hybrid DFT (HSE06) gives BeGd2EuO5 [P2_1/c] a computed direct gap Eg^dir of 2.75 eV.

DFT (r2SCAN) gives Be8BaAs6 [R-3] a computed direct gap Eg^dir of 1.27 eV.

hybrid DFT (HSE06) predicts that RbCsF3 [Cm] has a computed direct gap Eg^dir of 3.23 eV.

DFT (r2SCAN) predicts that PbO [P4/nmm] has a computed direct gap Eg^dir of 2.53 eV. Measurements on it find a smallest direct gap of 2.84 eV (300 K, optical absorption).

hybrid DFT (HSE06) gives Au2NaCs3As2 [Pm] a computed direct gap Eg^dir of 1.37 eV, a computed band gap in the presence of spin-orbit coupling of 1.24 eV and a computed SOC-corrected minimum direct gap of 1.33 eV.

hybrid DFT (HSE06) predicts that Cs2RbCd2Cl7 [I4/mmm] has a computed direct gap Eg^dir of 4.47 eV and a computed band gap in the presence of spin-orbit coupling of 3.88 eV.

hybrid DFT (HSE06) predicts that CaSnF6 [P312] has a computed direct gap Eg^dir of 8.08 eV, a computed band gap in the presence of spin-orbit coupling of 8.02 eV and a computed SOC-corrected minimum direct gap of 8.07 eV.

hybrid DFT (HSE06) gives Rb3CsP2O7 [C2/m] a computed direct gap Eg^dir of 6.29 eV and a computed band gap in the presence of spin-orbit coupling of 6.25 eV.

hybrid DFT (HSE06) predicts that BiPoBr [P3m1] has a computed direct gap Eg^dir of 1.17 eV and a computed band gap in the presence of spin-orbit coupling of 0.00 eV.

hybrid DFT (HSE06) gives In2RuVO8 [P2/c] a computed direct gap Eg^dir of 2.27 eV.

PBE0 gives ZnErCsSe3 [Cmcm] (remark: 4f levels left out) a computed direct gap Eg^dir of 3.82 eV. As measured, ZnErCsSe3 (Cmcm) has an optical gap of 2.56 eV (for the face normal to the 10.9 Å axis, at an unstated temperature, by optical absorption, on a single crystal).

hybrid DFT (HSE06) gives CdGeO3 [C2/c] a computed direct gap Eg^dir of 3.43 eV and a computed band gap in the presence of spin-orbit coupling of 3.26 eV.

RPBE predicts that cubic CaRbF3 has a computed direct gap Eg^dir of 6.58 eV. As measured, CaRbF3 (Pm-3m) has a band gap of 10.8 eV (perovskite, impurity luminescence excitation spectrum).

hybrid DFT (HSE06) predicts that C10H6N4O4S2 [P21/c] has a computed direct gap Eg^dir of 2.10 eV and a computed band gap in the presence of spin-orbit coupling of 2.10 eV.

hybrid DFT (HSE06) gives UTl2GeTe4 [P2/m] a computed direct gap Eg^dir of 1.34 eV.

hybrid DFT (HSE06) predicts that GaMn2Zn2BiTe4 [Imm2] has a computed direct gap Eg^dir of 1.56 eV.

hybrid DFT (HSE06) predicts that CdHgS2 [P-4m2] has a computed direct gap Eg^dir of 1.23 eV.

DFT (r2SCAN) predicts that RbNpV2O8 [C2/m] has a computed direct gap Eg^dir of 0.85 eV and a computed band gap in the presence of spin-orbit coupling of 0.70 eV.

hybrid DFT (HSE06) gives GaBaLiAs2 [C2/m] a computed direct gap Eg^dir of 0.83 eV and a computed band gap in the presence of spin-orbit coupling of 0.77 eV.

hybrid DFT (HSE06) gives PdFr2Te2 [Immm] a computed direct gap Eg^dir of 2.01 eV, a computed band gap in the presence of spin-orbit coupling of 1.12 eV and a computed SOC-corrected minimum direct gap of 1.95 eV.

hybrid DFT (HSE06) gives PaBr3 [P-1] a computed direct gap Eg^dir of 1.06 eV.

hybrid DFT (HSE06) predicts that Cs2NpBr6 [Fm-3m] has a computed direct gap Eg^dir of 3.29 eV.

hybrid DFT (HSE06) gives Lu2O2(SO4) [C2/c] a computed direct gap Eg^dir of 7.32 eV and a computed band gap in the presence of spin-orbit coupling of 7.20 eV.

hybrid DFT (HSE06) gives Ti3SBr7 [P3m1] a computed direct gap Eg^dir of 2.15 eV.